{"compound": "cubic Rb₄Cd₃SnCl₁₂", "space_group": "Im3̄m", "method": "r²SCAN+rVV10", "V_zz(Sn) [×10²¹ V/m²]": 0.00}
{"compound": "Ca2MgCu2", "space_group": "C2/c", "method": "r2SCAN", "V_zz(Ca) [×10²¹ V/m²]": 1.32, "electric field gradient asymmetry η at the calcium nucleus": 0.86, "absolute value of the nuclear quadrupole coupling constant of calcium [MHz]": 1.30, "frequency of the uppermost Ca NQR line [MHz]": 0.257, "V_zz(Mg) [×10²¹ V/m²]": -0.74, "electric field gradient asymmetry η at the magnesium nucleus": 0.85}
{"compound": "Sc2CoIn8", "space_group": "P4/mmm", "method": "r2SCAN", "V_zz(Sc) [×10²¹ V/m²]": 0.02, "V_zz(Co) [×10²¹ V/m²]": 1.17, "electric field gradient asymmetry η at the cobalt nucleus": 0.00, "absolute value of the nuclear quadrupole coupling constant of cobalt [MHz]": 11.9, "frequency of the uppermost Co NQR line [MHz]": 2.55}
{"compound": "tetragonal CmZnSbO", "space_group": "P4/nmm", "method": "r2SCAN", "V_zz(Zn) [×10²¹ V/m²]": -0.93, "electric field gradient asymmetry η at the zinc nucleus": 0.00, "absolute value of the nuclear quadrupole coupling constant of zinc [MHz]": 2.74, "frequency of the uppermost Zn NQR line [MHz]": 0.821, "V_zz(Sb) [×10²¹ V/m²]": 5.80, "electric field gradient asymmetry η at the antimony nucleus": 0.00}
{"compound": "hexagonal AuTi₃N₂", "space_group": "P6₃/mmc", "method": "r2SCAN", "V_zz(N) [×10²¹ V/m²]": 0.09, "electric field gradient asymmetry η at the nitrogen nucleus": 0.00, "absolute value of the nuclear quadrupole coupling constant of nitrogen [MHz]": 0.044, "frequency of the uppermost N NQR line [MHz]": 0.033}
{"compound": "K2NiCrSe4", "space_group": "Fddd", "method": "r²SCAN+rVV10", "V_zz(K) [×10²¹ V/m²]": 0.56, "electric field gradient asymmetry η at the potassium nucleus": 0.75, "absolute value of the nuclear quadrupole coupling constant of potassium [MHz]": 0.819, "frequency of the uppermost K NQR line [MHz]": 0.446, "V_zz(Ni) [×10²¹ V/m²]": 1.51, "electric field gradient asymmetry η at the nickel nucleus": 0.13}
{"compound": "orthorhombic LaMg₄Pd", "space_group": "Pmma", "method": "r2SCAN", "V_zz(La) [×10²¹ V/m²]": 3.99, "electric field gradient asymmetry η at the lanthanum nucleus": 0.80, "absolute value of the nuclear quadrupole coupling constant of lanthanum [MHz]": 19.9, "frequency of the uppermost La NQR line [MHz]": 3.97, "V_zz(Pd) [×10²¹ V/m²]": 5.85, "electric field gradient asymmetry η at the palladium nucleus": 0.76}
{"compound": "tetragonal potassium tetrafluoroaurate", "space_group": "I4/mcm", "method": "r2SCAN", "V_zz(K) [×10²¹ V/m²]": 0.166, "electric field gradient asymmetry η at the potassium nucleus": 0.00, "absolute value of the nuclear quadrupole coupling constant of potassium [MHz]": 0.242, "frequency of the uppermost K NQR line [MHz]": 0.121, "V_zz(F) [×10²¹ V/m²]": 22.2, "electric field gradient asymmetry η at the fluorine nucleus": 0.04}
{"compound": "Sr2Ca2MnFe3O12", "space_group": "Pm", "method": "r²SCAN+U", "V_zz(Mn) [×10²¹ V/m²]": 0.96, "electric field gradient asymmetry η at the manganese nucleus": 0.58, "absolute value of the nuclear quadrupole coupling constant of manganese [MHz]": 7.63, "frequency of the uppermost Mn NQR line [MHz]": 2.16}
{"compound": "orthorhombic La₄GaSiN", "space_group": "Cmcm", "method": "r2SCAN", "V_zz(Ga) [×10²¹ V/m²]": -0.68, "electric field gradient asymmetry η at the gallium nucleus": 0.34, "absolute value of the nuclear quadrupole coupling constant of gallium [MHz]": 2.80, "frequency of the uppermost Ga NQR line [MHz]": 1.42, "V_zz(Si) [×10²¹ V/m²]": -2.84, "electric field gradient asymmetry η at the silicon nucleus": 0.23}
{"compound": "monoclinic Au₇In₂SnSb₂", "space_group": "C2/m", "method": "r2SCAN", "V_zz(Sb) [×10²¹ V/m²]": 10.9, "electric field gradient asymmetry η at the antimony nucleus": 0.49, "absolute value of the nuclear quadrupole coupling constant of antimony [MHz]": 143, "frequency of the uppermost Sb NQR line [MHz]": 41.0}
{"compound": "Cu6Al", "space_group": "R-3", "method": "r2SCAN", "V_zz(Cu) [×10²¹ V/m²]": 1.43, "electric field gradient asymmetry η at the copper nucleus": 0.70, "absolute value of the nuclear quadrupole coupling constant of copper [MHz]": 7.61, "frequency of the uppermost Cu NQR line [MHz]": 4.11, "V_zz(Al) [×10²¹ V/m²]": -0.20, "electric field gradient asymmetry η at the aluminum nucleus": 0.00}
{"compound": "hexagonal La₃NiIr₂Zn₃", "space_group": "P6̄2m", "method": "r2SCAN", "V_zz(La) [×10²¹ V/m²]": 4.29, "absolute value of the nuclear quadrupole coupling constant of lanthanum [MHz]": 21.4, "frequency of the uppermost La NQR line [MHz]": 4.42, "V_zz(Ni) [×10²¹ V/m²]": 1.10, "electric field gradient asymmetry η at the nickel nucleus": 0.00}
{"compound": "orthorhombic Sr₃Cu₂O₅", "space_group": "Immm", "method": "r2SCAN", "V_zz(Cu) [×10²¹ V/m²]": -0.90, "electric field gradient asymmetry η at the copper nucleus": 0.16, "absolute value of the nuclear quadrupole coupling constant of copper [MHz]": 4.80, "frequency of the uppermost Cu NQR line [MHz]": 2.41}
{"compound": "Ba2FePtO6", "space_group": "R-3m", "method": "r²SCAN+U", "V_zz(Fe) [×10²¹ V/m²]": 0.69, "electric field gradient asymmetry η at the iron nucleus": 0.00}
{"compound": "tetragonal Cs₂GeI₂Br₄", "space_group": "I4/mmm", "method": "r²SCAN+rVV10", "V_zz(Br) [×10²¹ V/m²]": 42.0, "electric field gradient asymmetry η at the bromine nucleus": 0.06, "absolute value of the nuclear quadrupole coupling constant of bromine [MHz]": 314, "frequency of the uppermost Br NQR line [MHz]": 157}
{"compound": "monoclinic Na₂ScInSi₄O₁₂", "space_group": "C2", "method": "r2SCAN", "V_zz(Sc) [×10²¹ V/m²]": 1.16, "electric field gradient asymmetry η at the scandium nucleus": 0.26, "absolute value of the nuclear quadrupole coupling constant of scandium [MHz]": 6.17, "frequency of the uppermost Sc NQR line [MHz]": 1.31, "V_zz(In) [×10²¹ V/m²]": 2.00, "electric field gradient asymmetry η at the indium nucleus": 0.57}
{"compound": "tetragonal Y₂ScMgN", "space_group": "P4/mmm", "method": "r2SCAN", "V_zz(Y) [×10²¹ V/m²]": -9.31, "electric field gradient asymmetry η at the yttrium nucleus": 0.00, "V_zz(Sc) [×10²¹ V/m²]": -9.90, "electric field gradient asymmetry η at the scandium nucleus": 0.00, "absolute value of the nuclear quadrupole coupling constant of scandium [MHz]": 52.6, "frequency of the uppermost Sc NQR line [MHz]": 11.3}
{"compound": "monoclinic Fr₄Pa₃Si₄O₁₇", "space_group": "C2/m", "method": "r2SCAN", "V_zz(Si) [×10²¹ V/m²]": 2.00, "electric field gradient asymmetry η at the silicon nucleus": 0.33}
{"compound": "tetragonal barium titanate", "space_group": "P4mm", "method": "r2SCAN", "V_zz(Ba) [×10²¹ V/m²]": -0.86, "electric field gradient asymmetry η at the barium nucleus": 0.00, "absolute value of the nuclear quadrupole coupling constant of barium [MHz]": 4.89, "frequency of the uppermost Ba NQR line [MHz]": 2.45, "V_zz(Ti) [×10²¹ V/m²]": 1.87, "electric field gradient asymmetry η at the titanium nucleus": 0.00, "observed": "quadrupole coupling = 2.8 MHz (for Ba, for ¹³⁷Ba, at room temperature)"}
{"compound": "tetragonal Ni₉SnGe₂", "space_group": "P4/mmm", "method": "r2SCAN", "V_zz(Sn) [×10²¹ V/m²]": 2.05, "electric field gradient asymmetry η at the tin nucleus": 0.00, "V_zz(Ge) [×10²¹ V/m²]": -0.61, "electric field gradient asymmetry η at the germanium nucleus": 0.00, "absolute value of the nuclear quadrupole coupling constant of germanium [MHz]": 2.91, "frequency of the uppermost Ge NQR line [MHz]": 0.485}
{"compound": "orthorhombic Y₅CoIn₂", "space_group": "Pbam", "method": "r2SCAN", "V_zz(Co) [×10²¹ V/m²]": 3.23, "electric field gradient asymmetry η at the cobalt nucleus": 0.34, "absolute value of the nuclear quadrupole coupling constant of cobalt [MHz]": 32.8, "frequency of the uppermost Co NQR line [MHz]": 6.94, "V_zz(In) [×10²¹ V/m²]": 11.3, "electric field gradient asymmetry η at the indium nucleus": 0.04}
{"compound": "tetragonal Pb₂Cu(OH)₄Cl₂", "space_group": "P4mm", "method": "r²SCAN+U+rVV10", "V_zz(O) [×10²¹ V/m²]": 10.1, "electric field gradient asymmetry η at the oxygen nucleus": 0.18, "absolute value of the nuclear quadrupole coupling constant of oxygen [MHz]": 6.27, "frequency of the uppermost O NQR line [MHz]": 1.87, "V_zz(H) [×10²¹ V/m²]": 4.00, "electric field gradient asymmetry η at the hydrogen nucleus": 0.00}
{"compound": "MoSi2-type TaNi₂", "method": "r2SCAN", "V_zz(Ta) [×10²¹ V/m²]": 3.94, "electric field gradient asymmetry η at the tantalum nucleus": 0.00, "absolute value of the nuclear quadrupole coupling constant of tantalum [MHz]": 302, "frequency of the uppermost Ta NQR line [MHz]": 64.7, "V_zz(Ni) [×10²¹ V/m²]": -2.30, "electric field gradient asymmetry η at the nickel nucleus": 0.00}
{"compound": "monoclinic Rb₂NaUCl₆", "space_group": "P2₁/c", "method": "r²SCAN+U", "V_zz(Rb) [×10²¹ V/m²]": -1.43, "electric field gradient asymmetry η at the rubidium nucleus": 0.37, "absolute value of the nuclear quadrupole coupling constant of rubidium [MHz]": 4.62, "frequency of the uppermost Rb NQR line [MHz]": 2.36, "V_zz(Na) [×10²¹ V/m²]": -0.129, "electric field gradient asymmetry η at the sodium nucleus": 0.68}
{"compound": "Cd3AsI2Cl", "space_group": "Pm", "method": "r²SCAN+rVV10", "V_zz(As) [×10²¹ V/m²]": -2.78, "electric field gradient asymmetry η at the arsenic nucleus": 0.77, "absolute value of the nuclear quadrupole coupling constant of arsenic [MHz]": 20.9, "frequency of the uppermost As NQR line [MHz]": 11.4, "V_zz(Cl) [×10²¹ V/m²]": -8.79, "electric field gradient asymmetry η at the chlorine nucleus": 0.24}
{"compound": "cubic ThV₂Al₂₀", "space_group": "Fd3̄m", "method": "r2SCAN", "V_zz(Th) [×10²¹ V/m²]": 0.00, "V_zz(V) [×10²¹ V/m²]": -2.20, "electric field gradient asymmetry η at the vanadium nucleus": 0.00, "absolute value of the nuclear quadrupole coupling constant of vanadium [MHz]": 2.77, "frequency of the uppermost V NQR line [MHz]": 0.594}
{"compound": "tetragonal NaBiCu₂O₄", "space_group": "P4/nmm", "method": "r²SCAN+U", "V_zz(Na) [×10²¹ V/m²]": -0.67, "electric field gradient asymmetry η at the sodium nucleus": 0.00, "absolute value of the nuclear quadrupole coupling constant of sodium [MHz]": 1.68, "frequency of the uppermost Na NQR line [MHz]": 0.839, "V_zz(Bi) [×10²¹ V/m²]": -47.4, "electric field gradient asymmetry η at the bismuth nucleus": 0.00}
{"compound": "VCrPt6", "space_group": "P-6m2", "method": "r2SCAN", "V_zz(V) [×10²¹ V/m²]": -0.72, "electric field gradient asymmetry η at the vanadium nucleus": 0.00, "absolute value of the nuclear quadrupole coupling constant of vanadium [MHz]": 0.903, "frequency of the uppermost V NQR line [MHz]": 0.193, "V_zz(Cr) [×10²¹ V/m²]": -0.85, "electric field gradient asymmetry η at the chromium nucleus": 0.00}
{"compound": "tetragonal CaRhBN", "space_group": "P4/nmm", "method": "r2SCAN", "V_zz(Ca) [×10²¹ V/m²]": -0.62, "electric field gradient asymmetry η at the calcium nucleus": 0.00, "absolute value of the nuclear quadrupole coupling constant of calcium [MHz]": 0.614, "frequency of the uppermost Ca NQR line [MHz]": 0.132, "V_zz(Rh) [×10²¹ V/m²]": 1.55, "electric field gradient asymmetry η at the rhodium nucleus": 0.00}
{"compound": "monoclinic C₃H₅KO₄", "space_group": "P2₁/c", "method": "r²SCAN+rVV10", "V_zz(K) [×10²¹ V/m²]": -2.03, "electric field gradient asymmetry η at the potassium nucleus": 0.44, "absolute value of the nuclear quadrupole coupling constant of potassium [MHz]": 2.97, "frequency of the uppermost K NQR line [MHz]": 1.53}
{"compound": "orthorhombic TlCuZrTe₂Se", "space_group": "Cmcm", "method": "r²SCAN+rVV10", "V_zz(Zr) [×10²¹ V/m²]": -3.13, "electric field gradient asymmetry η at the zirconium nucleus": 0.06, "absolute value of the nuclear quadrupole coupling constant of zirconium [MHz]": 13.3, "frequency of the uppermost Zr NQR line [MHz]": 4.00, "V_zz(Te) [×10²¹ V/m²]": 8.23, "electric field gradient asymmetry η at the tellurium nucleus": 0.06}